Computed values

Compound, Symmetry, System, Method, Remark, Lattice thermal conductivity parallel to c (300 K) [W m⁻¹ K⁻¹], experiment
MgGeN₂ (magnesium germanium nitride), #156, +0.8% biaxial strain in the (0001) plane, PBEsol, doubtful, 36.80, -
GeO₂ (germanium dioxide), #141, -, PBEsol, doubtful, 28.98, "GeO2 (P42/mnm): thermal conductivity = 52.9 W/(m K) (film, 1100 nm, along c, 300 K, time-domain thermoreflectance)"